Simulation summary

With PBEsol, we obtain for NbVO5 in Pnma a lattice parameter along the a axis of 11.90 angstrom, a unit-cell edge length b of 5.552 angstrom and a c of 6.980 angstrom. Calculations on ordered In<sub>0.25</sub>Al<sub>0.75</sub>As in P-43m with PBEsol yield a lattice parameter along the a axis of 5.778 angstrom, a density of 4.266 g/cc and a ⟨d<sub>NN</sub>⟩ of 2.486 angstrom. With PBEsol, we obtain for α-Ta<sub>2</sub>C in P-3m1 (-1.2% equibiaxial strain in (0001)) a lattice parameter along the a axis of 3.058 angstrom, a c of 4.957 angstrom, a density of 15.47 g/cc, a ⟨d<sub>NN</sub>⟩ of 2.167 angstrom, a minimum first-shell distance around C of 2.167 angstrom and a largest C–ligand distance in the first coordination shell of 2.167 angstrom. In experiments on unstrained Ta2C (Mo2C type, pseudohexagonal, P-3m1), a = 3.104, c = 4.941 Å. In experiments on unstrained Ta2C (P-3m1), the density is 15.1 g/cm³ (298 K). Calculations on Hf3GeO8 in Cmmm (at 6 GPa) with r2SCAN yield a lattice parameter along the a axis of 6.996 angstrom, a unit-cell edge length b of 9.884 angstrom, a c of 3.484 angstrom, a density of 10.15 g/cc, a ⟨d<sub>NN</sub>⟩ of 2.104 angstrom and a minimum first-shell distance around O of 2.076 angstrom. Calculations on perovskite Ti<sub>3</sub>AlC with r2SCAN yield a lattice parameter along the a axis of 4.167 angstrom, a density of 4.190 g/cc and a ⟨d<sub>NN</sub>⟩ of 2.256 angstrom. When Ti3AlC (Pm-3m) is measured, a = 4.16 Å (perovskite). With PBE, we obtain for cubic GaSb a lattice parameter along the a axis of 6.212 angstrom, a density of 5.307 g/cc, a ⟨d<sub>NN</sub>⟩ of 2.690 angstrom and a minimum atomic pair distance r<sub>min</sub> of 2.690 angstrom. As measured, GaSb (F-43m) has a = 6.09 Å (single crystal, 300 K) and a density of 5.6137 g/cm³ (single crystal, 298 K). With PBEsol, we obtain for CuAu-ordered GaAlAs2 in P-4m2 (-1.2% uniaxial strain along [001]) a lattice parameter along the a axis of 4.026 angstrom, a c of 5.595 angstrom, a density of 4.515 g/cc, a ⟨d<sub>NN</sub>⟩ of 2.450 angstrom, a minimum first-shell distance around As of 2.450 angstrom and a largest As–ligand distance in the first coordination shell of 2.453 angstrom. Calculations on CrB-type NiB (-1.2% equibiaxial strain in (100)) with PBEsol yield a lattice parameter along the a axis of 2.935 angstrom, a unit-cell edge length b of 7.219 angstrom, a c of 2.933 angstrom, a density of 7.430 g/cc, a ⟨d<sub>NN</sub>⟩ of 1.912 angstrom and a minimum first-shell distance around B of 1.770 angstrom. Experiment gives NiB (oC8, Cmcm) a = 2.93 Å (on the paper's own axes). Experiment gives unstrained NiB (CrB type, Cmcm) a density of 7.13 g/cm³. Calculations on VFeC in P3m1 (at a pressure of 2 GPa) with PBEsol yield a lattice parameter along the a axis of 2.853 angstrom, a c of 4.137 angstrom, a density of 6.762 g/cc, a ⟨d<sub>NN</sub>⟩ of 1.924 angstrom, a minimum first-shell distance around V of 1.994 angstrom and a largest V–ligand distance in the first coordination shell of 1.994 angstrom. With PBEsol, we obtain for MoP in P-6m2 (+1.6% uniaxial strain along [0001]) a lattice parameter along the a axis of 3.190 angstrom, a c of 3.223 angstrom, a density of 7.419 g/cc, a ⟨d<sub>NN</sub>⟩ of 2.447 angstrom, a minimum first-shell distance around P of 2.447 angstrom and a largest P–ligand distance in the first coordination shell of 2.447 angstrom. Experimentally, unstrained MoP (WC type, hexagonal, P-6m2) has a = 3.23, c = 3.207 Å. Experimentally, unstrained MoP (hexagonal, P-6m2) has a density of 7.34 g/cm³ (298 K). With PBEsol, we obtain for tetragonal LaC<sub>2</sub> in I4/mmm a lattice parameter along the a axis of 3.891 angstrom, a c of 6.529 angstrom, a density of 5.473 g/cc, a ⟨d<sub>NN</sub>⟩ of 1.735 angstrom, a minimum first-shell distance around C of 1.294 angstrom and a largest C–ligand distance in the first coordination shell of 1.294 angstrom. In the lab, it shows a = 3.92, c = 6.55 Å (C11, CaC2 type) and a density of 5.29 g/cm³ (CaC2 type). With PBEsol, we obtain for fcc Li a lattice parameter along the a axis of 4.324 angstrom, a density of 0.570 g/cc and a ⟨d<sub>NN</sub>⟩ of 3.057 angstrom. Experiment gives it a = 4.41 Å (A1, produced by deformation at low temperature) and a density of 0.5445 g/cm³ (ccp, 78 K). Calculations on TiSi2O6 in C2 with PBE yield a lattice parameter along the a axis of 9.473 angstrom, a unit-cell edge length b of 5.053 angstrom and a c of 5.766 angstrom. With PBE, we obtain for ordered Hf<sub>0.5</sub>Zr<sub>0.5</sub>H<sub>2</sub> in C2/m a lattice parameter along the a axis of 5.584 angstrom, a unit-cell edge length b of 3.514 angstrom, a c of 5.604 angstrom and a conventional unit cell angle β of 102.2 degrees. With PBEsol, we obtain for rock-salt SnAs in Fm-3m (at 4.5 GPa) a lattice parameter along the a axis of 5.611 angstrom, a density of 7.282 g/cc, a ⟨d<sub>NN</sub>⟩ of 2.805 angstrom, a minimum first-shell distance around Sn of 2.805 angstrom, a largest Sn–ligand distance in the first coordination shell of 2.805 angstrom and a ΔV/V<sub>0</sub> of -5.249 %. Experiment gives SnAs (rock-salt, Fm-3m) at ambient pressure a = 5.72 Å. Calculations on AlB2-type YB<sub>2</sub> (-3.6% equibiaxial strain in (0001)) with PBEsol yield a lattice parameter along the a axis of 3.156 angstrom, a c of 3.899 angstrom, a density of 5.457 g/cc, a ⟨d<sub>NN</sub>⟩ of 2.104 angstrom, a minimum first-shell distance around Y of 2.668 angstrom and a largest Y–ligand distance in the first coordination shell of 2.668 angstrom. In the lab, unstrained YB2 (AlB2 type, P6/mmm) shows a = 3.298 Å and a density of 5.07 g/cm³ (calculated from lattice constants, X-ray density). With PBEsol, we obtain for B2 AuZn in Pm-3m (uniaxial [111] strain of +1%) a lattice parameter along the a axis of 3.133 angstrom, a density of 14.17 g/cc, a ⟨d<sub>NN</sub>⟩ of 2.705 angstrom, a minimum first-shell distance around Au of 2.705 angstrom, a largest Au–ligand distance in the first coordination shell of 2.736 angstrom and an average strain perpendicular to the loading direction of -0.292 %. Measurements on unstrained AuZn (B2, Pm-3m) find a = 3.12 Å. With PBE, we obtain for ordered Ga<sub>0.5</sub>Al<sub>0.5</sub>As<sub>0.5</sub>Sb<sub>0.5</sub> in Pmm2 a lattice parameter along the a axis of 4.230 angstrom, a unit-cell edge length b of 4.238 angstrom, a c of 5.986 angstrom, a density of 4.541 g/cc and a ⟨d<sub>NN</sub>⟩ of 2.559 angstrom. Calculations on LaRuSi in P4/nmm with PBEsol yield a lattice parameter along the a axis of 4.209 angstrom, a c of 7.037 angstrom, a density of 7.142 g/cc and a ⟨d<sub>NN</sub>⟩ of 2.634 angstrom. In the lab, it shows a = 4.211, c = 7.078 Å (diffraction). Calculations on ordered In<sub>0.5</sub>Al<sub>0.5</sub>P in P-4m2 (uniaxial [110] strain of -1.6%) with PBEsol yield a lattice parameter along the a axis of 3.987 angstrom, a c of 5.699 angstrom, a density of 3.735 g/cc, a ⟨d<sub>NN</sub>⟩ of 2.416 angstrom, a minimum first-shell distance around P of 2.380 angstrom and a largest P–ligand distance in the first coordination shell of 2.525 angstrom. Calculations on Zr<sub>2</sub>InN in P6<sub>3</sub>/mmc with r2SCAN yield a lattice parameter along the a axis of 3.292 angstrom, a c of 14.90 angstrom, a density of 7.395 g/cc and a ⟨d<sub>NN</sub>⟩ of 2.486 angstrom. Experimentally, it has a = 3.27, c = 14.83 Å (MAX phase) and a density of 7.53 g/cm³ (hexagonal, X-ray density). Calculations on LaOCl in P4/nmm (at a pressure of 1.5 GPa) with PBEsol yield a lattice parameter along the a axis of 4.051 angstrom, a c of 6.784 angstrom, a density of 5.679 g/cc, a ⟨d<sub>NN</sub>⟩ of 2.594 angstrom, a minimum first-shell distance around Cl of 3.065 angstrom and a largest Cl–ligand distance in the first coordination shell of 3.363 angstrom. In experiments on LaOCl (P4/nmm) at ambient pressure, a = 4.119, c = 6.883 Å. In experiments on LaOCl (PbFCl type, P4/nmm) at ambient pressure, the density is 5.41 g/cm³ (X-ray density from lattice constants, X-ray diffraction). Calculations on CaCN<sub>2</sub> in R-3m (uniaxial [0001] strain of +1.5%) with PBEsol yield a lattice parameter along the a axis of 3.632 angstrom, a c of 15.00 angstrom, a density of 2.329 g/cc, a ⟨d<sub>NN</sub>⟩ of 1.539 angstrom, a minimum first-shell distance around Ca of 2.449 angstrom and a largest Ca–ligand distance in the first coordination shell of 2.449 angstrom. When unstrained CaCN2 (R-3m) is measured, a = 3.701, c = 14.714 Å (diffraction) and the density is 2.292 g/cm³ (293 K). With r2SCAN, we obtain for ordered W<sub>0.75</sub>Mo<sub>0.25</sub>O<sub>3</sub> in Amm2 (uniaxial [010] strain of -2.4%) a lattice parameter along the a axis of 5.373 angstrom, a unit-cell edge length b of 10.37 angstrom, a c of 8.017 angstrom, a density of 6.243 g/cc, a ⟨d<sub>NN</sub>⟩ of 1.814 angstrom and a minimum first-shell distance around O of 1.717 angstrom. Calculations on tetragonal MgH<sub>2</sub> with PBEsol yield a lattice parameter along the a axis of 4.469 angstrom, a c of 3.005 angstrom, a density of 1.456 g/cc and a ⟨d<sub>NN</sub>⟩ of 1.925 angstrom. In experiments on it, a = 4.518, c = 3.023 Å (300 K, synchrotron powder XRD) and the density is 1.45 g/cm³ (tetragonal, 298 K). With PBEsol, we obtain for InAl<sub>2</sub>As<sub>3</sub> in I-4m2 a lattice parameter along the a axis of 4.113 angstrom, a c of 17.42 angstrom, a density of 4.436 g/cc and a ⟨d<sub>NN</sub>⟩ of 2.493 angstrom. With PBE, we obtain for Mn6IrPt in P-6m2 (+1.5% biaxial strain in the (0001) plane) a lattice parameter along the a axis of 5.276 angstrom, a c of 4.006 angstrom, a density of 12.33 g/cc, a ⟨d<sub>NN</sub>⟩ of 2.447 angstrom, a minimum first-shell distance around Ir of 2.599 angstrom and a largest Ir–ligand distance in the first coordination shell of 2.642 angstrom. With PBE, we obtain for Sn<sub>4</sub>GeC<sub>3</sub> in P-43m a lattice parameter along the a axis of 5.382 angstrom. Calculations on GeSiC2 in R3m (+1.6% biaxial strain in the (0001) plane) with PBEsol yield a lattice parameter along the a axis of 3.199 angstrom, a c of 16.11 angstrom, a density of 4.354 g/cc, a ⟨d<sub>NN</sub>⟩ of 1.778 angstrom, a minimum first-shell distance around Ge of 1.990 angstrom and a largest Ge–ligand distance in the first coordination shell of 1.990 angstrom. With PBEsol, we obtain for ordered Sc<sub>0.5</sub>In<sub>0.5</sub>N in R3m (+1.6% equibiaxial strain in (0001)) a lattice parameter along the a axis of 3.543 angstrom, a c of 16.66 angstrom, a density of 5.165 g/cc, a ⟨d<sub>NN</sub>⟩ of 2.111 angstrom, a minimum first-shell distance around N of 2.073 angstrom and a largest N–ligand distance in the first coordination shell of 2.174 angstrom. With PBEsol, we obtain for rock salt SrO in Fm-3m a lattice parameter along the a axis of 5.133 angstrom, a density of 5.089 g/cc and a ⟨d<sub>NN</sub>⟩ of 2.566 angstrom. In the lab, SrO (Fm-3m) shows a = 5.16 Å (powder, X-ray diffraction) and a density of 5.1 g/cm³ (rock-salt). Calculations on Au<sub>2</sub>S in Pn-3m (at a pressure of 2 GPa) with r2SCAN yield a lattice parameter along the a axis of 5.235 angstrom, a density of 9.864 g/cc, a ⟨d<sub>NN</sub>⟩ of 2.267 angstrom, a minimum first-shell distance around S of 2.267 angstrom, a largest S–ligand distance in the first coordination shell of 2.267 angstrom and a ΔV/V<sub>0</sub> of -2.338 %. Experiment gives Au2S (Cu2O type, Pn-3m) at ambient pressure a = 5.02 Å (metastable compound). Experiment gives Au2S (cubic, Pn-3m) at ambient pressure a density of 11 g/cm³ (298 K).